{"compound": "MoS4W", "space_group": "P-6m2", "system": "-1% uniaxial deformation along [11-20]", "method": "rev-vdW-DF2", "softest optical mode frequency at q = 0 (negative if unstable) [cm⁻¹]": 28.73}
{"compound": "C5Mo2W3", "space_group": "Amm2", "method": "GGA-PBEsol", "softest optical mode frequency at q = 0 (negative if unstable) [cm⁻¹]": 167.3, "e-ph coupling constant": 0.160, "electron mean free path at room temperature [nm]": 23.35}
{"compound": "AsBiSeZn", "space_group": "R3m", "method": "GGA-PBEsol", "softest optical mode frequency at q = 0 (negative if unstable) [cm⁻¹]": 27.88}
{"compound": "CdS3SeZn3", "space_group": "R3m", "system": "constrained to the MgZn3S3Se lattice", "method": "r²SCAN", "softest optical mode frequency at q = 0 (negative if unstable) [cm⁻¹]": 38.74, "ε_∞ (isotropic average)": 5.674, "long-wavelength index of refraction (isotropic average)": 2.382}
{"compound": "MnRh2Ga", "space_group": "Fm-3m", "method": "optPBE-vdW", "softest optical mode frequency at q = 0 (negative if unstable) [cm⁻¹]": 176.2}
{"compound": "Mo3Nb4Ru2", "space_group": "P-3m1", "method": "GGA-PBEsol", "softest optical mode frequency at q = 0 (negative if unstable) [cm⁻¹]": 126.0, "300 K lattice-scattering resistivity in the basal plane [uOhm cm]": 31.53, "ρ_c (phonon-limited, 300 K) [uOhm cm]": 21.29, "e-ph coupling constant": 0.596, "electron mean free path at room temperature [nm]": 4.887}
{"compound": "Cu2InO4", "space_group": "I41/a", "method": "r²SCAN", "softest optical mode frequency at q = 0 (negative if unstable) [cm⁻¹]": 101.2}
{"compound": "SnSTe", "space_group": "P63mc", "method": "rev-vdW-DF2", "softest optical mode frequency at q = 0 (negative if unstable) [cm⁻¹]": 26.66}
{"compound": "zinc gallate spinel", "experiment": "thermal conductivity = 22.9 W/(m K) (single crystal, 295 K, 2-omega method)", "method": "GGA-PBEsol", "softest optical mode frequency at q = 0 (negative if unstable) [cm⁻¹]": 127.1, "average κ_L at room temperature [W/m-K]": 23.03, "average lattice thermal conductivity of the isotopically pure crystal at room temperature [W/m-K]": 23.39}
{"compound": "TiVMoRu", "space_group": "F-43m", "method": "MACE-MPA-0 (machine-learned potential)", "softest optical mode frequency at q = 0 (negative if unstable) [cm⁻¹]": 173.8}
{"compound": "ClH6IO2", "space_group": "R3m", "system": "biaxially strained by -1% in the (0001) plane", "method": "optB88-vdW", "remark": "doubtful: it relaxed to a cell whose proportions differ from the given one's by over 8%", "softest optical mode frequency at q = 0 (negative if unstable) [cm⁻¹]": 87.37}
{"compound": "AuCsS3U", "space_group": "Cmcm", "method": "PET-OMat-S (machine-learned potential)", "softest optical mode frequency at q = 0 (negative if unstable) [cm⁻¹]": 28.53}
{"compound": "Cd3HgS2Te2", "space_group": "R3m", "method": "GGA-PBEsol", "softest optical mode frequency at q = 0 (negative if unstable) [cm⁻¹]": 19.34, "lattice contribution to the thermal conductivity normal to the c axis at room temperature [W/m-K]": 1.547}
{"compound": "Mg4CdO5", "space_group": "C2/m", "method": "r²SCAN", "softest optical mode frequency at q = 0 (negative if unstable) [cm⁻¹]": 136.7, "average κ_L at room temperature [W/m-K]": 8.404, "average lattice thermal conductivity of the isotopically pure crystal at room temperature [W/m-K]": 8.611}
{"compound": "NbPt4", "space_group": "I4/m", "method": "PET-OMat-S (machine-learned potential)", "softest optical mode frequency at q = 0 (negative if unstable) [cm⁻¹]": 99.33}
{"compound": "IMgO6Tl", "space_group": "P312", "system": "at 4 GPa", "method": "r²SCAN", "softest optical mode frequency at q = 0 (negative if unstable) [cm⁻¹]": 95.08}
{"compound": "RhPdGa", "space_group": "I4mm", "method": "GGA-PBEsol", "softest optical mode frequency at q = 0 (negative if unstable) [cm⁻¹]": 126.4}
{"compound": "barium metaplumbate", "space_group": "R3m", "method": "LDA", "softest optical mode frequency at q = 0 (negative if unstable) [cm⁻¹]": 51.40}
{"compound": "Na2RbSc3Se6", "space_group": "Cm", "method": "GGA-PBEsol", "softest optical mode frequency at q = 0 (negative if unstable) [cm⁻¹]": 79.97, "ε_∞ (isotropic average)": 7.119, "long-wavelength index of refraction (isotropic average)": 2.668}
{"compound": "CdO", "space_group": "Fm-3m", "system": "+1.6% biaxial strain in the (001) plane, other dimensions held", "method": "PET-OMAD-S (machine-learned potential)", "softest optical mode frequency at q = 0 (negative if unstable) [cm⁻¹]": 220.7}
{"compound": "LuTaO4", "space_group": "Cmcm", "system": "on the lattice of LuVO4", "experiment": "unstrained LuTaO4 (M'-type fergusonite, P2/a, P2/c): electronic permittivity = 4.18 (ceramic, 300 K, infrared reflectivity fit)", "method": "GGA-PBEsol", "softest optical mode frequency at q = 0 (negative if unstable) [cm⁻¹]": 50.35, "ε_∞ (isotropic average)": 3.859, "long-wavelength index of refraction (isotropic average)": 1.964}
{"compound": "As4Cd2SiSn", "space_group": "I-42m", "system": "uniaxially strained by +3.6% along [100], zero transverse strain", "method": "MACE-MPA-0 (machine-learned potential)", "softest optical mode frequency at q = 0 (negative if unstable) [cm⁻¹]": 45.19}
{"compound": "GeMg2Se6Sn", "space_group": "R3", "method": "PET-OMAD-S (machine-learned potential)", "softest optical mode frequency at q = 0 (negative if unstable) [cm⁻¹]": 61.70}
{"compound": "As2B3Sb", "space_group": "Imm2", "method": "GGA-PBEsol", "softest optical mode frequency at q = 0 (negative if unstable) [cm⁻¹]": 140.5, "average κ_L at room temperature [W/m-K]": 265.4, "average lattice thermal conductivity of the isotopically pure crystal at room temperature [W/m-K]": 320.4}